DFT results

| compound | space group | system | method | result | experiment |
|---|---|---|---|---|---|
| intermetallic HfTaCoNi | Amm2, no. 38 | - | rev-vdW-DF2 | theoretical Eg 0.00 eV | - |
| lead(II) oxide (PbO) | Aem2, no. 39 | - | r2SCAN+rVV10 and r2SCAN | dimensionless Fröhlich coupling strength for electrons 1.58; Eb (electron polaron) 58 meV; electron polaron effective mass 0.41 m₀; Fröhlich coupling constant α for holes 3.68; binding energy of the hole polaron 144 meV; polaronic hole mass 4.3 m₀ | - |
| Sr2TeCl2 | P-3m1, no. 164 | in the Ca2TeCl2 lattice | rev-vdW-DF2 | bulk modulus K 62 GPa | - |
| intermetallic SmGa6 | P4/nbm, no. 125 | - | r2SCAN meta-GGA | samarium 5d density of states at the Fermi energy per eV per samarium atom 0.23; gallium 4s density of states at the Fermi energy per eV per gallium atom 0.025; gallium 4p density of states at the Fermi energy per eV per gallium atom 0.070 | - |
| Na2PbF6 | P42/mnm | - | r2SCAN meta-GGA | conduction-band density-of-states effective mass 0.98 m₀; effective density of states in the conduction band at 300 K 2.4e+19 cm⁻³; energy separation to the next conduction band 0.41 eV; mh 8.3 m₀; hole DOS mass mdh 6.3 m₀; valence-band effective DOS at 300 K 4e+20 cm⁻³ | - |
| LiTl2AsBr6 | R-3, no. 148 | - | HSE06 hybrid DFT | theoretical smallest direct gap 3.54 eV; theoretical band gap with SOC 3.18 eV; theoretical minimum direct band gap with spin-orbit coupling 3.45 eV | - |
| RbGeVTe3 | P2_1/m, no. 11 | - | r2SCAN+rVV10 | me* along b 3.3 m₀; a-axis electron effective mass 6.3 m₀ | - |
| intermetallic Ca6Ag2Ga | Fmmm, no. 69 | - | r2SCAN meta-GGA | colour parameter L* 89; CIELAB a* -6; CIE b* 22; C* value in CIELAB color space 23 | - |
| intermetallic CaAg3Al5 | Cmcm, no. 63 | - | r2SCAN meta-GGA | mean Bader atomic volume of calcium 15.9 Å3; mean Bader atomic volume of silver 30.8 Å3; mean Bader atomic volume of aluminum 13.5 Å3 | - |
| NbSbO5 | P4/n, no. 85 | - | r2SCAN meta-GGA | lowest Γ-point phonon frequency excluding acoustic modes (imaginary reported as negative) 73.14 cm-1 | - |
| intermetallic YZr5Ru6 | Cmmm, no. 65 | - | r2SCAN meta-GGA | mean Bader atomic volume of yttrium 13.3 Å3; mean Bader atomic volume of zirconium 13.2 Å3; mean Bader atomic volume of ruthenium 22.1 Å3 | - |
| intermetallic LaFe3Al2 | P6/mmm, no. 191 | - | r2SCAN meta-GGA | g(EF) 0.47 per eV per atom | - |
| Li2HgBr4 | I-42m | at 0.5 GPa | PBEsol+D3(BJ) | volume 25.4 Å3/atom | - |
| strontium mercury beryllium fluoride SrHgBe2F8 | C2/m, no. 12 | - | r2SCAN meta-GGA | Be quadrupolar coupling constant CQ (absolute value) 0.166 MHz; highest NQR transition frequency for Be 0.092 MHz | - |
| barium lanthanum sulfide BaLa2S4 | Pnma, no. 62 | calculated at 600 K | r2SCAN+rVV10 | phonon thermal conductivity along the a axis 0.85 W/m-K; lattice thermal conductivity along the b axis 1.5 W/m-K; lattice thermal conductivity κl in the c direction 0.90 W/m-K | - |
| Ba2HTeO6 | P1, no. 1 | - | r2SCAN shifted to the HSE06 gap | n (λ = 589 nm, E at 30° to b) 1.82; refractive index n for 589 nm light polarised at 45° to the c axis 1.83; refractive index for 589 nm light polarised at an angle of 5° to the a-axis 2.14 | - |
| Tl4CeSe4 | C2/m | - | HSE06 hybrid DFT | theoretical Eg 1.16 eV | - |
| LiSnS2 | R-3m | - | r2SCAN meta-GGA | daylight transmittance of a 10 nm film 72 %; width of the photon-energy range with hyperbolic dispersion 0.04 eV; mean ε2 over 800–2500 nm (interband only, no Drude term) 0.00 | - |
| La3NiPt2ZnSn2 | Amm2 | - | r2SCAN meta-GGA | bulk modulus K 90 GPa | - |
| Pd8Au2Te | C2/m | (100) surface, 13.7 Å film | DFT (PBEsol) | workfunction 5.14 eV | - |
| CaH2P2O7 | C2/c | - | r2SCAN meta-GGA | conduction-band effective mass along the bc-plane normal 0.52 m₀; me* along b 0.54 m₀; effective mass of electrons along the crystallographic c axis 0.54 m₀ | - |
| calcium silver chloride CaAgCl3 | C2/m, no. 12 | - | r2SCAN+rVV10 shifted to the HSE06 gap | lowest photon energy with direct absorption coefficient α_dir ≥ 1 μm⁻¹ 4.91 eV; theoretical onset–gap separation (E_onset − E_gap) 0.24 eV; lowest photon energy with direct absorption coefficient α_dir ≥ 10 μm⁻¹ 5.40 eV; α_direct at λ = 589 nm 0.00 per μm; η_max of an ideal 0.5 μm thick solar cell (direct transitions only) 0.0 % | - |
| intermetallic La2AlSn2 | Immm, no. 71 | - | r2SCAN meta-GGA | ħω_p (intraband, unscreened) 3.32 eV; minimum unscreened plasma energy over polarizations 2.28 eV; energy of the lowest plasmon mode 12.56 eV; opaque-surface solar absorptance α_sol 46 %; daylight transmittance of a 10 nm film 23 %; width of the photon-energy range with hyperbolic dispersion 0.00 eV | - |
| intermetallic NiBi2 | C2/m, no. 12 | under 1.5 GPa | PET-OMAD-S (machine-learned potential) | lowest Γ-point phonon frequency excluding acoustic modes (imaginary reported as negative) 56.01 cm-1 | - |
| intermetallic Zr2AuGa | P4/mmm, no. 123 | - | r2SCAN meta-GGA | zirconium 4d density of states at the Fermi energy per eV per zirconium atom 1.39; gold 5d density of states at the Fermi energy per eV per gold atom 0.21; gallium 4s density of states at the Fermi energy per eV per gallium atom 0.015; gallium 4p density of states at the Fermi energy per eV per gallium atom 0.34 | - |
| Zn2Si2SbAs3 | C2 | - | r2SCAN meta-GGA | B/G 1.60; speed of sound (longitudinal) 5.18 km s⁻¹; shear sound velocity 3.03 km s⁻¹; mean acoustic wave velocity 3.36 km s⁻¹; θD 352 K; minimum phonon thermal conductivity 0.78 W/m-K | - |
| barium lanthanum sulfide BaLa5S8 | I-4, no. 82 | - | r2SCAN meta-GGA | theoretical Eg 0.00 eV | - |
| RuOI2 | Immm, no. 71 | - | r2SCAN+rVV10 | electric field gradient Vzz at Ru -4.69 ×10²¹ V/m²; Ru-site field-gradient asymmetry parameter 0.47; Ru quadrupolar coupling constant CQ (absolute value) 52.1 MHz; highest NQR transition frequency for Ru 15.0 MHz; electric field gradient Vzz at O 3.54 ×10²¹ V/m²; O-site field-gradient asymmetry parameter 0.00 | - |
| Ba2HfS2Se2 | I4/mmm, no. 139 | - | PET-OMat-S (machine-learned potential) | volume 29.3 Å3/atom | - |
| silicon pyrophosphate (SiP2O7) | Pa-3, no. 205 | - | HSEsol | volume 11.1 Å3/atom | SiP2O7 (P21/c): volume 10.88 Å³/atom (diffraction) |
| ordered In0.5Al0.5Sb | R3m, no. 160 | Sb interstitial | r2SCAN+rVV10 with HSE06 band edges | full width at half maximum of the emission band at 300 K for electron capture at charge 0 0.19 eV | - |
| scandium gallium silicide ScGaSi | Cmcm, no. 63 | - | r2SCAN meta-GGA | mean ε2 over 800–2500 nm (interband only, no Drude term) 38 | - |